GW (G0W0 from r²SCAN) predicts that P2 S6 Sn2 in P21/c has a computed electronic band gap of 2.82 eV.
HSE predicts that Cl6 Na1 Rb2 Tl1 in P21/c has a computed electronic band gap of 3.48 eV.
r²SCAN predicts that Ca1 O12 P3 Sb1 Ti1 in R3c has a computed electronic band gap of 2.58 eV.
HSE predicts that Al7 Sb9 in F-43m has a computed electronic band gap of 0.00 eV.
r²SCAN gives Co1 Sn4 in Ccce a computed electronic band gap of 0.00 eV.
HSE predicts that a (110)-oriented slab of Nb1 Sb1 Ti2 (thickness ≈ 10 Å, indices referred to the ordered cell) has a computed electronic band gap of 0.00 eV.
PBE0 predicts that Al1 H1 S1 Si2 in P3m1 (constrained to the GaSi2HS lattice) has a computed electronic band gap of 2.56 eV.
MS2 gives Ag1 Pd2 Sc1 in P4/mmm a computed electronic band gap of 0.00 eV.
r²SCANh gives O3 Ti1 Tl2 in Cmcm a computed electronic band gap of 2.81 eV.
mBJ gives Cu1 Nb1 O3 in P21/c ((001) in-plane biaxial strain of -2%) a computed electronic band gap of 0.40 eV. As measured, unstrained Cu1 Nb1 O3 (C2/m) has a band gap of 1.89 eV (powder, diffuse reflectance).
LAK predicts that Co1 Si1 Ta4 in I422 has a computed electronic band gap of 0.00 eV.
r²SCAN gives B1 La2 Pt6 Rh1 in R-3m a computed electronic band gap of 0.00 eV.
r²SCAN+rVV10 predicts that Ca1 Sn5 Te6 in C2/m has a computed electronic band gap of 0.50 eV.
HSE predicts that a (10-10)-oriented surface of Ag1 Gd1 Si1 in P-62m (18.1 Å thick film) has a computed electronic band gap of 0.00 eV.
HSE gives Fr1 La1 S2 in R-3m a computed electronic band gap of 3.28 eV.
HSE gives Mg3PBr3 in Pm-3m a computed electronic band gap of 2.28 eV.
HSE predicts that O3 Tl2 in R-3 has a computed electronic band gap of 0.16 eV. Measurements on O3 Tl2 (Ia-3) find a band gap of 1.4 eV.
HSE gives Ba4 Cl6 O1 in P63mc a computed electronic band gap of 5.96 eV.
r²SCAN+D3(BJ) predicts that Bi2OS2 in P4/nmm (+3% biaxial strain in the (110) plane, other dimensions held) has a computed electronic band gap of 1.12 eV. As measured, Bi2OS2 (P4/nmm) has an optical gap of 0.99 eV (from a Tauc plot that assumes a direct transition, at an unstated temperature, by diffuse reflectance, on a powder).
GGA-PBEsol predicts that Co6 Fe2 Sc5 Zr3 in C2 (remark: doubtful: it relaxed to a cell whose proportions differ from the given one's by over 8%) has a computed electronic band gap of 0.00 eV.
HSE gives C8H6BrN3O2 in P-1 a computed electronic band gap of 3.75 eV.
r²SCAN gives B2 In3 Ti4 in Pm a computed electronic band gap of 0.00 eV.
HSE gives C15 SrRh2 a computed electronic band gap of 0.00 eV. When it is measured, the band gap is 0 eV (C15, a metal, no gap).
v2-sregTM predicts that Ag1 Au1 Bi2 Sr2 in P-4m2 (+2% axial strain in the [100] direction) has a computed electronic band gap of 0.00 eV.